Simulation summary

Within rVV10, C6H18N8O6S2 in P-1 (-3.6% biaxial strain in the (001) plane) is found to have a calculated E_g (direct) of 2.716 eV.
Within evGW@r²SCAN, C6Cl4S4 in P21/c is found to have a calculated E_g (direct) of 3.618 eV.
MgZnTe2 in P-4m2 (under biaxial strain of -0.75% in the (001) plane) was studied in DD-RSH-CAM, where its calculated E_g (direct) equals 3.021 eV.
Within r²SCAN+D3(BJ), C30H10F6N2O4S2 in P21/c (at 4 GPa) is found to have a calculated E_g (direct) of 0.650 eV.
Within hybrid DFT (HSE06), 8H-ZnS in P63mc (-2.4% biaxial strain in the (11-20) plane) is found to have a calculated E_g (direct) of 3.366 eV, an elastic strain energy of 10.19 meV per atom and an average in-plane normal stress (+ tensile, − compressive) of -3.211 GPa. Measurements on unstrained ZnS (8H, P63mc) find a band gap of 3.83 eV.
Within RS-DDH, wolframite-type MgWO4 in P2/c is found to have a calculated E_g (direct) of 5.574 eV. Experiment gives it an optical gap of 4.17 eV (at an unstated temperature, by ultraviolet–visible spectroscopy, on a sample made by solid-state reaction).
Al3BN2P2 in P-4m2 (under 12 GPa pressure) was studied in WC (remark: doubtful: the gap is so narrow that the bands may be crossed or inverted), where its calculated E_g (direct) equals 0.298 eV.
Within HSE06+D3(BJ), MgBi2Te4 in R-3m (sheared by +2.4% between the [0001] and [1-100] axes) is found to have a calculated E_g (direct) of 0.969 eV, an elastic strain energy of 1.924 meV per atom and a shearing stress (τ) of 0.863 GPa.